First-principles data

Calculations on AlGaSb2O8 (P2, #3) ((001) in-plane biaxial strain of -0.5%) with DFT (r2SCAN) yield a lowest optical phonon at the zone centre (negative if imaginary) of 177.3 cm⁻¹, a mean electronic relative permittivity of 3.942 and a long-wavelength refractive index (mean over directions) of 1.985.

With hybrid DFT (HSE06), we obtain for CuC3N7H4 (P-1, #2) a theoretical band gap of 2.49 eV.

Calculations on Zr2AgAu intermetallic (P4mm, #99) with DFT (r2SCAN) yield a bulk modulus of 127 GPa.

With r2SCAN+rVV10 with HSE06 band edges, we obtain for the point defect Sc_Mg in silver magnesium aluminum selenide (AgMg2AlSe4) (I-42m, #121) (at the chemical potential limit most favorable to the defect) (remark: further charges may be stable) a formation energy with Fermi level in mid gap of 1.10 eV.

Calculations on aluminum indium nitride (AlIn5N6) (R3, #146) with DFT (r2SCAN) yield a density of 6.487 g/cm³, a mean distance to the nearest neighbour of 2.043 Å, a lattice constant a of 6.014 Å, a lattice constant c of 16.80 Å and a mean distance from the In site to its 4 nearest neighbours of 2.163 Å.

With r2SCAN+U, we obtain for Rb4CuGe2O7 (P-1, #2) a magnetic moment of 0.00 μB per atom.

With vdW-DF-cx, we obtain for Eu (europium) (Im-3m, #229) a longitudinal speed of sound of 2.09 km/s, a transverse speed of sound of 1.19 km/s and a Debye temperature of 108 K. In the lab, Eu (phase not stated) shows a Debye temperature of 118 K (from elastic constants, at 0 K).

Calculations on Na2GaMoF8 (Cmmm) with r2SCAN+U yield a site moments (Mo) of 1.69 μB.

With DFT (r2SCAN), we obtain for Ca5Cu2Ga (I4/mcm) (remark: metallic, and in good metals electrons carry most of the heat) an electronic thermal conductivity by Wiedemann Franz at 300 K of 13 W/(m K), a bulk over shear modulus of 2.06, a longitudinal sound speed of 4.32 km/s, a transverse sound speed of 2.34 km/s, a mean sound speed of 2.61 km/s, a Debye temperature of 258 K and a minimum lattice thermal conductivity of 0.55 W/(m K).

With DFT (r2SCAN), we obtain for YCo2Ga5 intermetallic (Immm, #71) a resistivity times mean free path along worst axis of 19.2 ×10⁻¹⁶ Ω m².

Calculations on CuAl2AsSe2 (I-4m2, #119) with DFT (r2SCAN) yield a field gradient Vzz (Se) of -12.5 ×10²¹ V/m² and a field gradient's asymmetry (Se) of 0.87.

Calculations on calcium tantalum nitride (CaTa4N6) (Cmcm, #63) with DFT (r2SCAN) yield a unscreened plasma energy of free electrons of 2.83 eV, a least unscreened plasma energy over polarisations of 0.89 eV, a lowest plasmon of 15.38 eV, a plasmonic quality −ε1/ε2 at 633 nm of 0.01, a sunlight absorbed by an opaque piece of 51 % and a daylight through a 10 nm film of 34 %.

With DFT (r2SCAN), we obtain for Hf4AlAsN2 (P-6m2, #187) a colour CIELAB (L*) of 77, a colour CIELAB (a*) of 0.00, a colour CIELAB (b*) of -4 and a colour CIELAB (C*) of 4.

Calculations on MnAs2O6 (P-31m, #162) with N12 yield a magnetic moment of 0.56 μB per atom.

With DFT (r2SCAN), we obtain for MgGeN2 (magnesium germanium nitride) (I-42d, #122) a formation energy of -0.71 eV per atom.

With r2SCANh, Reuss's bound, as under hydrostatic pressure, we obtain for diopside (CaMgSi2O6) (C2/c) a bulk modulus of 114 GPa. Experiment gives it a bulk modulus of 114 GPa (298 K, adiabatic).

With r2SCAN+U, we obtain for lithium manganese bromide (Li5MnBr8) (Cmmm, #65) a magnetic moment of 0.00 μB per atom.

Calculations on Ce3W2N6 (I4/mmm) with hybrid DFT (HSE06) yield a theoretical band gap of 0.00 eV.

Calculations on Mg3Ni6Ga2 intermetallic (Im-3m, #229) with DFT (r2SCAN) yield a colour CIELAB (L*) of 82, a colour CIELAB (a*) of 1, a colour CIELAB (b*) of 1 and a colour CIELAB (C*) of 2.

With r2SCAN+rVV10, we obtain for Ni2Te3Se (C2/m, #12) a formation energy of -0.26 eV per atom.

With DFT (r2SCAN), we obtain for scandium palladium silicide (Sc2PdSi3) (Fmmm, #69) a volume of 17.2 Å³ per atom.

With DFT (r2SCAN), we obtain for Y2CuIn3 (P3m1) a formation energy of -0.54 eV per atom.

With r2SCAN+rVV10, we obtain for AgRh2F12 (P-1) a magnetisation of 0.30 T and a spin polarisation at Fermi level of -100 %.

Calculations on magnesium cobalt vanadium oxide (Mg30CoVO32) (P4/mmm, #123) with r2SCAN+U yield a volume of 9.3 Å³ per atom.

With r2SCAN+rVV10 with HSE06 band edges, we obtain for ML arsenene on a Pt(100) electrode (remark: this method failed a lab check: a barrier's change between two contacts, against spectra) an electron barrier of 0.904 eV and a hole barrier of 1.201 eV.

Calculations on vanadium boride (VB4) (Immm, #71) with DFT (PBEsol) yield a bulk modulus of 268 GPa.

With hybrid DFT (HSE06), we obtain for protactinium vanadium oxide (Pa4VO10) (R-3m, #166) a theoretical band gap of 0.00 eV.

Calculations on La2NiGa7 intermetallic (P4mm, #99) with DFT (r2SCAN) yield a unscreened plasma energy of free electrons of 3.29 eV, a least unscreened plasma energy over polarisations of 2.25 eV, a lowest plasmon of 13.65 eV, a plasmonic quality −ε1/ε2 at 633 nm of 0.09, a sunlight absorbed by an opaque piece of 37 % and a daylight through a 10 nm film of 18 %.

Calculations on cesium neptunium bromide (CsNpBr6) (R-3m, #166) with hybrid DFT (HSE06) yield a theoretical least direct gap of 1.62 eV.

Calculations on neodymium iron silicide (NdFeSi) (P4/nmm, #129) with DFT (PBEsol) yield a density of 6.86 g/cm³, an energy above competing phases of -53 meV/atom and a states at Fermi level of 0.89 per eV per atom.

With DFT (r2SCAN), we obtain for FeRh (P4/nmm) a volume of 13.3 Å³ per atom. When FeRh (Pm-3m) is measured, the volume is 13.41 Å³/atom (diffraction).

Calculations on Cu3Au4Zn2 intermetallic (C2/m, #12) with DFT (r2SCAN) yield a states at the Fermi level of 0.24 per eV per atom.